Computed values

## clinopyroxene FeCaGe2O6(010), 2 O termination above Ca, from the bulk band edges
HSE06 hybrid DFT results
surface electron affinity (EA): 3.26 eV

## LiMgPO4 (space group Cmcm)
r2SCAN meta-GGA results
magnetization M: 0.00 Bohr magnetons per atom

## Cd2HgMgS4 (space group I-42m)
r²SCAN+SOC results
VB spin splitting: 0.00 meV
spin splitting of the conduction band: 0.00 meV

## Ti4AuN2S (space group P-6m2)
r2SCAN meta-GGA results
CIELAB lightness L*: 79
CIE a*: 0.00
b*: 4
chroma C*: 4

## La2FeNiO6 (space group R-3)
PET-OMat-S (machine-learned potential) results
isotropic shear modulus μ (Hill approximation): 66.67 GPa
isotropic Young's modulus in the Voigt–Reuss–Hill (VRH) scheme: 173.7 GPa
elastic constant C11: 240.2 GPa
elastic constant C12: 113.2 GPa
elastic constant C13: 91.79 GPa
elastic constant C33: 247.1 GPa

## Cu2P (space group Fm-3m)
DFT-LDA results
frequency of the lowest Γ-point optical mode (negative values denote imaginary frequencies): 162.2 cm⁻¹

## Pb2GeMgTe4 (space group Cmmm), under an applied pressure of 6 GPa
DFT (PBEsol) results
mean atomic volume: 27.1 Å³ per atom

## CuFeN (space group P4/nmm), under an applied pressure of 12 GPa
HSE06 hybrid DFT results
magnetization M: 1.40 Bohr magnetons per atom

## PdY5Se4 (space group C2/m)
r2SCAN meta-GGA results
ε′(633 nm): -3.3
imaginary part of the relative permittivity at 633 nm: 6.7

## In2S3 (space group R-3c)
evGW0 results
calculated electronic band gap: 1.62 eV
expt.: In2S3 (beta, tetragonal, I41/amd): band gap = 2.0 eV (single crystal, optical absorption)

## Ir2VScSb2 (space group Pmn21)
r2SCAN meta-GGA results
electric field gradient Vzz at Sc: 1.06 ×10²¹ V/m²
Sc quadrupolar asymmetry parameter ηQ: 0.23
magnitude of CQ(Sc): 5.64 MHz
highest-frequency Sc NQR line: 1.20 MHz
electric field gradient Vzz at V: -1.33 ×10²¹ V/m²
V quadrupolar asymmetry parameter ηQ: 0.18

## MnSmSbO (space group P4/nmm)
r2SCAN meta-GGA results
bulk modulus B0: 70 GPa

## Be2HgSeTe2 (space group C222)
MACE-MPA-0 (machine-learned potential) results
frequency of the lowest Γ-point optical mode (negative values denote imaginary frequencies): 10.18 cm⁻¹

## MoTlLiBr6 (space group P-3)
HSE06 hybrid DFT results
calculated lowest direct bandgap: 0.94 eV

## Al0.254Rh0.746 (space group Fm-3m), chemically disordered alloy
r2SCAN meta-GGA results
average NN distance d(Al–Al): 2.85 Å
mean nearest-neighbour Al–Rh distance: 2.64 Å
average NN distance d(Rh–Rh): 2.71 Å

## CuMn4AlSe8 (space group F-43m), at 300 K
r2SCAN meta-GGA results
remark: metallic, and in good metals electrons carry most of the heat; the lattice part leaves out scattering by electrons, so may be too high
lattice heat conductivity: 4.6 W m-1 K-1
lattice thermal conductivity κ_pure of isotopically pure material: 4.7 W m-1 K-1
κ_lat (grain size 100 nm): 2.6 W m-1 K-1
lattice thermal diffusivity αL: 2.5 mm²/s
constant-volume volumetric heat capacity ρc_v: 1.84 MJ/(m³ K)
anharmonic phonon line width in % of frequency (heat-capacity-weighted average): 1.6

## triclinic cobalt(II) metavanadate, temperature: 300
Boltzmann equation in PET-OMat, on a structure that the potential relaxed and DFT didn't results
mode-averaged relative phonon linewidth ⟨Γ/ω⟩ (MLFF + BTE, 300 K): 2.36 %
off-diagonal share of the lattice thermal conductivity at 300 K in an MLIP-based BTE calculation: 16.23 %
fraction of the scattering of heat-carrying phonons arising from four-phonon (4ph) processes at 300 K in a Boltzmann transport calculation with a machine learning interatomic potential (MLIP): 6.4 %
MFP below which phonons contribute 50% of κ_lat at 300 K (ML potential, BTE): 16.8 nm

## KNaTiO2(O2) (space group Cc)
derived from HSE06, and from the study of self-trapping (r²SCAN, with the carrier's self-interaction removed), with any spin-orbit correction results
calculated separation of the self-trapped hole level from the CBM (any SOC correction included in the gap): 2.05 eV

## WLaN2 (space group P4/mmm)
r2SCAN meta-GGA results
density of states within about 0.2 eV of the Fermi energy: 0.322 states/eV per atom
average Fermi velocity: 6.975 10⁵ m/s
Drude plasma energy ħω_p averaged over directions: 5.631 eV
ħω_p,ab: 6.202 eV
bare c-axis plasma frequency ωp,c: 4.266 eV
orientation-averaged ρλ product: 11.72 10⁻¹⁶ Ω m²

## SnBiAg2Se4 (space group R3m)
r2SCAN meta-GGA results
N_4d(EF) of Ag in states/(eV·Ag atom): 0.23
N_6s(EF) of Bi in states/(eV·Bi atom): 0.040
N_6p(EF) of Bi in states/(eV·Bi atom): 0.14
N_5s(EF) of Sn in states/(eV·Sn atom): 0.36
N_5p(EF) of Sn in states/(eV·Sn atom): 0.13
N_4p(EF) of Se in states/(eV·Se atom): 0.56

## AsSBr (space group P63mc)
HSE06+D3(BJ) results
calculated minimum direct band gap: 2.145 eV

## pyrite-type magnesium ditelluride, 600 K
r²SCAN+rVV10 results
50% quantile of the κL-weighted phonon frequency distribution for a 100 nm grain size: 55 cm⁻¹
90% quantile of the κL-weighted phonon frequency distribution for a 100 nm grain size: 85 cm⁻¹

## Mn2CuO6 (space group P-31m)
r²SCAN+U+rVV10 results
density of states at the Fermi energy: 0.21 per eV per atom

## VPd3S4 (space group P-43m)
r2SCAN meta-GGA results
absorption cross section per unit volume of a small sphere in water from 400 to 700 nm: 18 μm²/μm³
absorption cross section per unit volume of a small sphere in water from 700 to 1350 nm: 7.9 μm²/μm³

## CoFe2 (space group I4/mmm)
HISS results
calculated electronic band gap: 0.00 eV

## Al2GaScN4 (space group Cm)
PET-OMAD-S (machine-learned potential) results
remark: without LO-TO splitting
maximum zone-center phonon frequency (no LO-TO splitting): 702 cm⁻¹

## interface between Bi(0001) and Ca-terminated CaZrO3(010) (orthorhombic perovskite structure)
r²SCAN+rVV10 with HSE06 band edges results
ΦBn: 2.90 eV

## C2/c LaNbO4(110) on Cmcm BaZnOS(010)
r²SCAN+rVV10 with HSE06 band edges results
valence-band edge of the film above that of the substrate: -0.51 eV
conduction-band edge of the film above that of the substrate: 1.37 eV

## CrAsSe3 (space group Pnma)
r²SCAN+rVV10 results
vibrational Helmholtz free energy at 50 K: 30 meV/atom
vibrational Helmholtz free energy at 100 K: 25 meV/atom
vibrational Helmholtz free energy at 200 K: 5 meV/atom
vibrational Helmholtz free energy at 298 K: -26 meV/atom
vibrational Helmholtz free energy at 600 K: -164 meV/atom
vibrational Helmholtz free energy at 1000 K: -407 meV/atom

## BiAg5Pd6 (space group Immm)
r2SCAN meta-GGA results
shear elastic modulus: 37.2 GPa
Young modulus: 102 GPa
Poisson ratio: 0.37
density: 11.5 g cm⁻³
bulk modulus −V(∂P/∂V): 131 GPa
universal anisotropy index A^U: 2.5

## Mn2AgLiCl6 (space group R3)
HSE06 hybrid DFT results
calculated lowest direct bandgap: 4.94 eV

## SmPrCl3 (space group C2/m)
r²SCAN+rVV10 results
ΔE(VB1–VB2): 0.22 eV